Simulation summary

At the r2SCAN+rVV10 level, trigonal WMo2Te4S2 (P3m1, No. 156) shows a nearest neighbours (W–S) of 2.46 Å and a nearest neighbours (Mo–Te) of 2.70 Å.
According to r2SCAN+D3(BJ), trigonal hafnium molybdenum platinum sulfide HfMoPtS6 (P3m1, No. 156) has a density of states within about 0.2 eV of the Fermi level of 0.165 states/eV per atom.
According to r2SCAN meta-GGA, monoclinic La2IrSn2 intermetallic (C2/m, No. 12) has an interband ε2 (0.5 eV) of 45, an interband ε2 (0.75 eV) of 37, an interband ε2 (1 eV) of 27, an interband ε2 (1.25 eV) of 22, an interband ε2 (1.5 eV) of 19 and an interband ε2 (2 eV) of 14.
According to r2SCAN+rVV10, trigonal Nb3IBr7 (P3m1, No. 156) has an energy above hull of 10 meV/atom, a cohesive energy of 3.98 eV/atom, a density of 5.25 g/cm³ and a formation energy with spin-orbit coupling of -1.050 eV/atom.
At the M06-2X level, 2H-ScCuO2 (-0.75% uniaxial strain along [0001]) (remark: doubtful: the step to a band edge, which was taken from another method's bands, may not hold here) shows a computed band gap of 6.96 eV. Measurements on unstrained ScCuO2 (3-layer polytype, R-3m) find an optical gap of 3.88 eV (powder, UV-vis absorption spectra).
According to r2SCAN with spin–orbit coupling, positive charge carriers (holes) in trigonal MgCdSeS (P3m1, No. 156) has a highest power factor over relaxation time (with a coefficient of at least 100 microvolt per K, 600 K) of 17 ×10¹⁰ W/(m K² s).
At the GAM level, a neutral tin monovacancy (V_Sn) in rhombohedral nickel zirconium tin oxide Ni2ZrSnO6 (R3, No. 146) (40-atom cell) (remark: not the ground state; doubtful: the moment doesn't fit the electron count, so bands are partly filled on this k-mesh) shows a net spin moment of the cell of 12.52 μB and a largest spin moment on one atom of 1.488 μB.
At the r2SCAN meta-GGA level, V6Ga2P (P-62m) shows a shear modulus of 83.0 GPa, a Young's modulus of 200 GPa, a Poisson ratio of 0.20, a density of 6.36 g/cm³, a hydrostatic bulk modulus of 108 GPa and a universal anisotropy index of 0.19.
At the r2SCAN+rVV10 level, a (51-2) slab of monoclinic silver zinc indium telluride AgZnInTe3 (Cm, No. 8) shows a surface energy of 0.40 J/m2.
According to r2SCAN+rVV10, CuIn5Se8 (P-42m) has an elastic constant (C11) of 50.5 GPa, an elastic constant (C12) of 32.1 GPa, an elastic constant (C13) of 28.7 GPa, an elastic constant (C33) of 51.0 GPa, an elastic constant (C44) of 25.2 GPa and an elastic constant (C66) of 30.0 GPa.
At the vdW-DF2 level, calcite calcium carbonate (R-3c, No. 167) shows a lattice constant a of 5.083 Å and a lattice constant c of 17.189 Å. Experimentally, it has a = 4.991, c = 17.072 Å (calcite, powder XRD Rietveld).
According to r2SCAN meta-GGA, a (001) slab of orthorhombic UAl intermetallic (Cmcm, No. 63) has a work function of 3.65 eV.